Computed values

tetragonal La₂AuO₄ (I4/mmm, tetragonal) by r2SCAN -> La 5d partial density of states at the Fermi level per eV per La atom 0.002, La 4f partial density of states at the Fermi level per eV per La atom 0.001, Au 5d partial density of states at the Fermi level per eV per Au atom 0.19, O 2p partial density of states at the Fermi level per eV per O atom 0.038
orthorhombic perovskite CaZrS₃ by r2SCAN + SOC -> undoped thermopower S at 900 K with relaxation time inversely proportional to the DOS 322 μV/K
tetragonal Nb₃WMo₄ (P4/mmm, tetragonal) by HISS -> lowest zone-centre optic mode frequency (negative when imaginary) 54.79 cm⁻¹
MgHf3N4 (Pm-3m) by r2SCAN -> lowest zone-centre optic mode frequency (negative when imaginary) 140.2 cm⁻¹
wurtzite GeSi (P63mc), holes by r2SCAN + SOC (remark: The undoped crystal's own electrons and holes change the coefficient by 10 μV/K or more up to 10¹⁸ per cm³ at 600 K and up to 10¹⁹ at 900 K, and the second set's often at heavier doping and lower temperature too. Those values, of which some even have their sign reversed, hang on the gap, and on giving electrons and holes the same relaxation time. r2SCAN usually makes a gap too narrow. HSE06 gives these bands a gap of 0.91 eV) -> thermopower at 900 K for a doping level of 1e+18 cm⁻³ -91 μV/K, thermopower at 900 K for a doping level of 1e+19 cm⁻³ 276 μV/K, thermopower at 900 K for a doping level of 1e+20 cm⁻³ 184 μV/K
hexagonal LaMg₂ (P6/mmm, hexagonal) by r2SCAN -> 5d orbital population per La atom (occupied states) 3.0, mean energy of the filled lanthanum 5d states measured from the Fermi level -1.30 eV, 4f orbital population per La atom (occupied states) 0.1, mean energy of the filled lanthanum 4f states measured from the Fermi level -0.61 eV
brannerite-type ZnV₂O₆ (C2/m, monoclinic), antisite vanadium on the zinc sublattice by HSE06 -> PL band width W(300 K) for electron capture by the +2 state 0.56 eV
triclinic CsRbCo₂Cl₈ (P1̄, triclinic) by r2SCAN+U+rVV10 shifted to the HSE06 gap -> n∞ 1.78, optical permittivity ε_opt 3.16, optical constant n at 589 nm 1.89, Δn (long-wavelength limit) 0.014, birefringence at 589 nm 0.040, threshold energy for direct absorption of 1 per micrometer 2.62 eV
triclinic Ti₇O₁₃ (P1̄, triclinic) by r2SCAN+U -> average volume per atom 10.7 A^3/atom; vs lab value: volume = 10.52 Å³/atom (diffraction)
tetragonal AgCu₉Be₅Si₅Te₂₀ (I4̄, tetragonal) by r2SCAN+rVV10 -> energy relative to competing phases 11 meV atom⁻¹
monoclinic Ba₂SrGa₂O₆ (C2/m, monoclinic) by SevenNet-0 (machine-learned potential) -> average volume per atom 18.0 A^3/atom
orthorhombic CaY₂S₄ (Pnma, orthorhombic), vacancy on the yttrium sublattice, Wyckoff position 4c at (0.39, 0.25, 0.92) by r2SCAN with HSE06 band edges (remark: further charges may be stable) -> triple acceptor level (2−/3−) above Ev 1.21 eV, triple acceptor level (2−/3−) below Ec 1.26 eV
orthorhombic BeCd₄SSe₄ (Imm2, orthorhombic) by SCAN+rVV10 -> average volume per atom 25.1 A^3/atom
monoclinic Sr₂MnPaS₆ (P2₁/c, monoclinic) by r2SCAN -> local magnetic moment on Mn 3.68 Bohr magnetons, local magnetic moment on Pa 0.10 Bohr magnetons
C12H8N4S (C2/c) by r2SCAN+rVV10 -> m* of holes at 4° from the a-axis 3.5 mₑ, hole eff. mass (b direction) 5.5 mₑ, effective mass of holes at 4° to the ab-plane normal 16 mₑ
Immm V3B4(001) on Pmc21 AlGaN2(010) [wurtzite (10-10)] by r2SCAN+rVV10 (remark: this method failed a lab check: work of separation) -> work per unit area to separate the interface into two free surfaces 3.04 J m-2